Simulation summary

- CaF2Sr in R-3m, No. 166: r2SCAN a-axis lattice constant 4.140 angstrom, c-axis length 18.62 angstrom, ρ 2.988 g/cc, mean distance to the closest neighbouring atom 2.338 angstrom
- MgNSr3 in R-3m, No. 166, F_N defect, site fraction 1/7: r2SCAN a-axis lattice constant 7.607 angstrom, c-axis length 9.317 angstrom, mean distance between the dopant and its 6 nearest neighbours 2.864 angstrom, change in cell volume per atom 1.036 %
- Mo3Ta2W in Amm2, No. 38: r2SCAN a-axis lattice constant 3.192 angstrom, lattice constant b 4.580 angstrom, c-axis length 13.44 angstrom, ρ 14.09 g/cc, mean distance to the closest neighbouring atom 2.719 angstrom
- sylvanite (AgAuTe4): PBE a-axis lattice constant 9.061 angstrom, lattice constant b 4.575 angstrom, c-axis length 10.279 angstrom, crystallographic angle β 123.97 degrees; vs lab value: b = 4.478 Å (X-ray structure refinement, on the paper's own axes)